Computed values

According to r²SCAN+rVV10, monoclinic C$_6$H$_{18}$F$_4$O$_2$P$_2$Si in P2$_1$/c has a VB1–VB2 splitting of 0.00 eV.

At the r²SCAN+rVV10 level, amorphous Si61Li25B14 oxide (remark: a learned potential made the glass) shows an ion-clamped dielectric constant of 2.28 and a zero-frequency dielectric constant of 5.08.

At the DFT-r2SCAN level, fluorite CdF2 in Fm-3m shows an elastic stiffness constant C$_{11}$ of 191 GPa, an elastic stiffness constant C$_{12}$ of 74.1 GPa and an elastic stiffness constant C$_{44}$ of 23.9 GPa. As measured, it has a C11 of 184 GPa (cubic), a C12 of 66.7 GPa and a C44 of 21.8 GPa.

According to r²SCAN+rVV10 with HSE06 band edges, BaZnO$_2$ (10-10) deposited on SrGd$_2$O$_4$ (100) (remark: 4f levels left out) has a valence band step from SrGd$_2$O$_4$ to BaZnO$_2$ of 0.61 eV and a conduction band step from SrGd$_2$O$_4$ to BaZnO$_2$ of -0.50 eV.

According to DFT-r2SCAN, Ca2Mg3Ir2Ga in Cm has a shear modulus G of 28.0 GPa, a modulus of elasticity in tension of 71.9 GPa, a Poisson's ratio ν of 0.28, a density of 5.91 g/cm3, a bulk modulus under hydrostatic loading of 53.7 GPa and a Ranganathan–Ostoja-Starzewski anisotropy index of 0.70.

According to DFT-r2SCAN, monoclinic InAlBP$_3$ in Cm (+1.2% strain applied along the [010] axis) has a volume per atom of 18.8 Å3/atom.

At the DFT-r2SCAN level, triclinic LuScBiTe in P1 shows a density of 8.386 g/cm3, a mean nearest-neighbour (NN) spacing of 2.996 Å, a lattice parameter a of 7.385 Å, a cell length b of 7.405 Å, a cell parameter along the c axis of 7.406 Å and an average distance between Sc and its 6 nearest neighbours of 3.000 Å.

According to DFT-r2SCAN, gamma-TeO2 in P212121 has a shear modulus G of 29 GPa and a modulus of elasticity in tension of 65 GPa. When TeO2 (amorphous) is measured, the Young's modulus is 50.7 GPa (298 K, ultrasonic). When TeO2 (tetragonal, P41212) is measured, the shear modulus is 20.42 GPa (293 K, Hill average from single-crystal constants, ultrasonic pulse).

At the DFT-r2SCAN level, Ga on Si's site in amorphous SiO2 (mean over sites, Fermi level at the valence band's top, against α-Ga and Si) (remark: the same calculation in HSE06 failed its lab check; a learned potential made the glass) shows a defect formation energy E$_f$ in the 0 charge state of 6.01 eV, a defect formation energy E$_f$ in the -1 charge state of 6.99 eV and a defect formation energy E$_f$ in the -2 charge state of 14.75 eV.

At the DFT-r2SCAN level, monoclinic Hf$_2$NiSb in P2$_1$/m shows a Ni–Sb nearest-neighbor distance of 2.57 Å and a Hf–Ni nearest-neighbor distance of 2.63 Å.

According to r²SCAN+U, Ba2Y2Mn4O11 in Cmmm has an electron effective mass along c of 0.58 mₑ, a m$_e$* along b of 3.5 mₑ and a m$_e$* along a of 31 mₑ.

According to DFT-r2SCAN, the (10-10) facet of AlB2-type HfB$_2$ in P6/mmm (a half layer of Hf termination above B) has a mean of the two principal surface stresses (tension positive) of 2.1 N/m.

At the DFT-HSE06 level, monoclinic BaCo$_2$NbN$_3$ in P2$_1$/c shows a largest site-resolved magnetic moment of 1.89 μB and a magnetization of 0.00 T.

According to r²SCAN+rVV10, orthorhombic CsZnScTe$_2$Se in Cmcm has an electric field gradient V$_{zz}$ at Cs of 7.29 ×10²¹ V/m², a η$_Q$(Cs) of 0.01, an unsigned quadrupole coupling constant (QCC) of Cs of 0.605 MHz, a Cs NQR frequency ν$_{NQR}$ (highest line) of 0.130 MHz, an electric field gradient V$_{zz}$ at Zn of -1.73 ×10²¹ V/m² and a η$_Q$(Zn) of 0.27.

According to r²SCAN+U, monoclinic Bi$_2$CuRhO$_6$ in P2$_1$/c has a total magnetic moment per atom of 0.00 μ_B/atom.

At the optPBE-vdW level, cubic Sc$_2$RhZn in Fm-3m shows a volume per atom of 17.8 Å3/atom.

According to r²SCAN+rVV10, monoclinic Ba$_6$TeS$_5$ in C2/m has a Ba 5p PDOS per atom integrated over occupied states of 6.0, an occupied Ba 5p band center relative to the valence band maximum of -11.89 eV, a Te 5s PDOS per atom integrated over occupied states of 1.8, an occupied Te 5s band center relative to the valence band maximum of -8.88 eV, a Te 5p PDOS per atom integrated over occupied states of 5.4 and an occupied Te 5p band center relative to the valence band maximum of -0.58 eV.

According to r²SCAN+rVV10, Sr2HgAs2 in Cmc21 has a m$_e$* (DOS) of 0.11 mₑ, an effective density of states at the conduction band edge at 300 K of 8.9e+17 per cm³, an energy separation to the next conduction band of 0.73 eV, a hole effective mass of 0.34 mₑ, a m*$_{DOS}$,h of 0.45 mₑ and a N$_V$ (300 K) of 7.7e+18 per cm³.

At the HISS level, tetragonal Mg$_2$ScSn in P4/mmm shows a lowest zone-center optical phonon frequency (negative if imaginary) of 147.3 cm^-1.

At the r²SCAN+U level, Va$_\text{O}^{0}$ in orthorhombic NiHf(BO$_3$)$_2$ in Pnn2 (under oxygen-rich conditions) shows a ΔE$_f$ of 6.73 eV.

According to DFT-r2SCAN, cubic ScZrCo$_2$ in Fm-3m has an unscreened plasma energy of the conduction electrons of 4.59 eV, an energy of the lowest plasmon mode of 14.31 eV, a total solar absorptance of an opaque surface of 50 %, a visible light transmittance of a 10 nm film of 23 % and a ⟨ε$_2$^inter⟩ (800–2500 nm) of 11.

At the r²SCAN+rVV10 level, Ba2ScNpS6 in P21/c shows an unsigned quadrupole coupling constant (QCC) of Sc of 2.15 MHz and a Sc NQR frequency ν$_{NQR}$ (highest line) of 0.460 MHz.

At the DFT (LDA) level, tetragonal AgCuIn$_2$Te$_4$ in I-42m (+2% (001) biaxial strain) shows a volume per atom of 30.8 Å3/atom.

At the DFT-r2SCAN level, HfNiPdIn in F-43m (remark: metallic, and in good metals electrons carry most of the heat) shows a Pugh's ratio B/G of 3.41, a longitudinal wave speed c$_L$ of 4.38 km s⁻¹, a shear-wave speed c$_s$ of 2.01 km s⁻¹, a v$_m$ of 2.27 km s⁻¹, a Debye temperature of 265 K and a minimum lattice thermal conductivity of 0.72 W/(m·K).

According to r²SCAN+rVV10, monolayer α-In2Se3 (tetrahedral In down) on Ru(0001) (remark: the sheet didn't stay whole) has a work of separation without relaxation of 2.36 J/m^2, a height of the monolayer above the substrate surface of 2.24 Å, a WF of the contact of 5.17 eV and a vacuum level change (sheet-covered minus bare surface) of 0.136 eV.

According to DFT-r2SCAN, TaVMn2 in P4/mmm has an ε$_2$^inter(0.5 eV) of 12, an ε$_2$^inter(0.75 eV) of 13, an ε$_2$^inter(1 eV) of 19, an ε$_2$^inter(1.25 eV) of 33, an ε$_2$^inter(1.5 eV) of 43 and an ε$_2$^inter(2 eV) of 41.

At the r²SCAN+rVV10 level, monoclinic Cs$_2$Sn$_2$Sb$_2$Te in C2/m shows an electric field gradient V$_{zz}$ at Cs of 7.12 ×10²¹ V/m², a η$_Q$(Cs) of 0.45, an unsigned quadrupole coupling constant (QCC) of Cs of 0.591 MHz, a Cs NQR frequency ν$_{NQR}$ (highest line) of 0.124 MHz, an electric field gradient V$_{zz}$ at Sn of -1.85 ×10²¹ V/m² and a η$_Q$(Sn) of 0.12.

At the DFT-r2SCAN level, trigonal MnFe$_2$Co$_4$Pt$_2$ in P3m1 (+2% biaxial strain parallel to (0001), zero out-of-plane strain) shows a DOS within ~0.2 eV of E$_F$ of 0.732 states/eV per atom, a spin polarisation of the electronic states near the Fermi level of -56.84 % and a largest local spin magnetic moment μ$_{spin}$ of 3.420 μB.

According to DFT-r2SCAN, TiMnFeSb in F-43m has a Fermi-level DOS including spin-orbit effects of 0.84 per eV per atom.

According to DFT-r2SCAN, orthorhombic W$_2$CoB$_2$ in Immm has a plasma energy ħω_p of 4.41 eV, a root-mean-square Fermi velocity of 3.97 ×10⁵ m/s, a ρλ of 10.7 ×10⁻¹⁶ Ω m², a minimum unscreened plasma frequency of 3.78 eV, a plasma frequency along the direction where it is highest of 5.09 eV and a ρλ product along the best axis of 8.45 ×10⁻¹⁶ Ω m².

At the DFT-r2SCAN level, orthorhombic RbNaMgP$_2$O$_7$ in Pna2$_1$ shows a m$_e$* (DOS) of 0.54 mₑ, an effective density of states at the conduction band edge at 300 K of 1e+19 per cm³, an energy separation to the next conduction band of 0.54 eV, a hole effective mass of 4.0 mₑ, a m*$_{DOS}$,h of 8.3 mₑ and a N$_V$ (300 K) of 6e+20 per cm³.

According to r²SCAN on a learned potential's paths, O migration by the vacancy mechanism in SrCuO2 in Cmcm (charge: -2, path: the easiest that leads in all three directions) has an E$_m$ (3D) of 3.46 eV.